Calculated properties

As measured, Sr3Al2O6 (Pa-3) has a band gap of 6.3 eV. Within hybrid DFT (HSE06), Sr3Al2O6 [R-3c] is found to have a calculated least direct gap of 5.04 eV.
Within hybrid DFT (HSE06), AgSbH2F8 [P-1] is found to have a calculated least direct gap of 4.51 eV, a calculated band gap with spin-orbit coupling of 4.40 eV and a calculated least direct gap with spin-orbit coupling of 4.41 eV.
C14H12CdN8S2 [C2/c] was studied in hybrid DFT (HSE06), where its calculated least direct gap equals 4.67 eV and its calculated band gap with spin-orbit coupling equals 4.63 eV.
Within r2SCAN+U, Ba2Ni(PO4)2 [P2_1/c] is found to have a calculated least direct gap of 4.29 eV.
Experiment gives YH3 (P63cm) an optical gap of 2.66 eV (at room temperature, by optical transmission, on an epitaxial film). Within hybrid DFT (HSE06), hexagonal YH3 [P6_3cm] is found to have a calculated least direct gap of 0.44 eV, a calculated band gap with spin-orbit coupling of 0.44 eV and a calculated least direct gap with spin-orbit coupling of 0.44 eV.
Within GW (G0W0 from r2SCAN), ordered Hf0.25Zr0.75O2 [P1] is found to have a calculated least direct gap of 6.11 eV, a quasiparticle weight at valence top of 0.77, a quasiparticle weight at conduction bottom of 0.81, a calculated band gap with spin-orbit coupling of 5.87 eV and a calculated least direct gap with spin-orbit coupling of 6.11 eV.
Li6Zn2In4Ga8Se12S5 [P-3m1] was studied in hybrid DFT (HSE06), where its calculated least direct gap equals 1.27 eV and its calculated band gap with spin-orbit coupling equals 1.25 eV.
TiVO3 [R3c] was studied in r2SCAN+U, where its calculated least direct gap equals 1.11 eV.
Within hybrid DFT (HSE06), Na2MnGeSe4 [I-4] is found to have a calculated least direct gap of 2.32 eV.
C15H10CdO6 [P2/c] was studied in hybrid DFT (HSE06), where its calculated least direct gap equals 3.31 eV and its calculated band gap with spin-orbit coupling equals 3.31 eV.
Li4SnO4 [Cmcm] was studied in hybrid DFT (HSE06), where its calculated least direct gap equals 4.50 eV, its calculated band gap with spin-orbit coupling equals 4.50 eV and its calculated least direct gap with spin-orbit coupling equals 4.50 eV.
CH6MnN10 [P2_1/c] was studied in hybrid DFT (HSE06), where its calculated least direct gap equals 4.15 eV.